- Cr1 O7 P2 in #4: r²SCAN+U and HSE06 maximum longitudinal piezoelectric modulus e 0.38 C m⁻², maximum longitudinal piezoelectric coefficient d_33* 3.2 pC/N, maximum shear piezoelectric response d_shear 7.6 pC/N, magnitude of the hydrostatic piezoelectric coefficient d_h 2.4 pC/N, maximum g_33 over all directions 49.4 mV m/N, (k_t²)_max 1.3 %
- Ga3 Mg1 in #221, (111) surface plane, 11.9 Å film: r²SCAN+SOC calculated bandgap energy 0.00 eV
- full-Heusler MnCo2Sn, +3% biaxial strain in the (001) plane, other dimensions held: DFT-HSE06 magnetic moment 1.94 Bohr magnetons per atom; vs experiment: unstrained MnCo2Sn (Fm-3m): saturation moment per atom 1.27 μB (saturation magnetisation)
- S1 Sb2 Se2 in #166, element: Sb: r²SCAN+rVV10, harmonic r2SCAN rms vibrational amplitude of Sb per Cartesian direction at 298 K 0.136 Å
- Cu1 Ge1 Se7 Y3 in #173, at 600 K: DFT-r2SCAN phonon thermal conductivity in the a direction inside one 100 nm grain 0.72 W m⁻¹ K⁻¹, phonon thermal conductivity in the b direction inside one 100 nm grain 0.72 W m⁻¹ K⁻¹, κ_L ∥ c (within one 100 nm grain) 0.71 W m⁻¹ K⁻¹
- barium manganese niobate in #164: r²SCAN+U average linear thermal expansion coefficient at 300 K 9.9 10⁻⁶/K, linear thermal expansivity α averaged over the range 300–1000 K 10.8 10⁻⁶/K, fully quasi-harmonic thermal expansion coefficient at 300 K 10.5 10⁻⁶/K, thermodynamic Gruneisen parameter (300 K) 1.70, thermal pressure coefficient at 300 K 4.1 MPa/K, volumetric expansion from zero-point vibrations relative to the static lattice 0.57 % of volume
- Cu1 In1 Sn1 in #166: SOGGA11 density of states N(E) averaged over approximately E_F ± 0.2 eV 0.401 states/eV per atom
- Ir3 Rh2 in #139: DFT-HSE06 calculated bandgap energy 0.00 eV
- Bi2 Mg2 Pd3 in #160: DFT-r2SCAN per-atom electron population of the occupied Pd(4d) states 9.5, occupied Pd 4d band center relative to the Fermi level -3.18 eV, per-atom electron population of the occupied Bi(6s) states 1.8, occupied Bi 6s band center relative to the Fermi level -11.34 eV, per-atom electron population of the occupied Bi(6p) states 3.8, occupied Bi 6p band center relative to the Fermi level -3.51 eV
- InGa3AlN5 in R3m: SevenNet-l3i5 (machine-learned potential) Hill shear modulus 79.29 GPa, polycrystalline Young's modulus (Hill) 204.3 GPa, C11 293.6 GPa, C12 106.0 GPa, C13 78.60 GPa, C33 332.4 GPa
- Mg4SnSi in R-3m: DFT-r2SCAN electric field gradient V_zz at Sn 4.05 ×10²¹ V/m², Sn-site field-gradient asymmetry parameter 0.00, electric field gradient V_zz at Si -1.08 ×10²¹ V/m², Si-site field-gradient asymmetry parameter 0.00
- GdLuCu2O2S2 in P4mm: DFT-r2SCAN hull distance 42 meV atom⁻¹, atomisation energy per atom 5.66 eV atom⁻¹, crystallographic density D_x 7.68 g/cm3
- Fe3 Ge1 Nb2 in #194: DFT-r2SCAN L* value 80, color coordinate a* -3, color parameter b* 2, C* value in CIELAB color space 4
- As2 Cd1 K4 in #166: DFT-HSE06 calculated smallest direct gap 1.33 eV, calculated band gap with SOC 1.23 eV
- Ce2 Na3 Np1 Se6 in #12: r²SCAN+rVV10 hull distance 0.0 meV atom⁻¹, atomisation energy per atom 4.65 eV atom⁻¹, crystallographic density D_x 5.41 g/cm3, E_form (SOC) -1.846 eV atom⁻¹
- Zr2CoP2 in P63/mmc: DFT-r2SCAN magnitude of the Co quadrupole coupling constant 98.8 MHz, highest Co NQR frequency 21.1 MHz
- CsNa2TaS4 in I-42m, (100) surface, 10.8 Å film: TM (remark: doubtful: it includes the strain energy of another functional's geometry) surface energy σ 0.30 J/m^2
- Se2 Te1 in #166: r²SCAN+rVV10 shifted to the HSE06 gap index of refraction at 589 nm for light polarized perpendicular to the c-axis 5.71, refractive index along the c axis at 589 nm 5.37
- I3 Ir1 Te6 in #167, at 300 K: r²SCAN+rVV10 κ_L,a 0.50 W m⁻¹ K⁻¹, lattice thermal conductivity along the b axis 0.50 W m⁻¹ K⁻¹, lattice part of the thermal conductivity along c 2.0 W m⁻¹ K⁻¹
- ordered ZnSe0.75S0.25 in #160: phonons at Γ and the response to a field (r²SCAN+rVV10) zero-frequency dielectric constant ε(0) given to AMSET 9.1, effective polar phonon frequency in energy units 34 meV
- manganese orthovanadate in #64: r²SCAN+U bulk-to-shear modulus ratio 2.24, P-wave velocity V_P 6.52 km s⁻¹, shear sound velocity 3.45 km s⁻¹, v_m 3.86 km s⁻¹, Θ_D 503 K, minimal lattice thermal conductivity (k_min) 1.4 W m⁻¹ K⁻¹
- Cu1 Er1 O4 Zn2 in #164, (10-10) surface plane: DFT-r2SCAN (remark: 4f levels left out) surface ionization potential 4.58 eV
- Ti3S in Cmcm, (110) surface, 9.4 Å film: DFT-PBEsol density of states N(E) averaged over approximately E_F ± 0.2 eV 0.863 states/eV per atom
- Cu1 Ga1 Pd2 in #123, +1.6% biaxial strain in the (001) plane, other dimensions held: HISS calculated bandgap energy 0.00 eV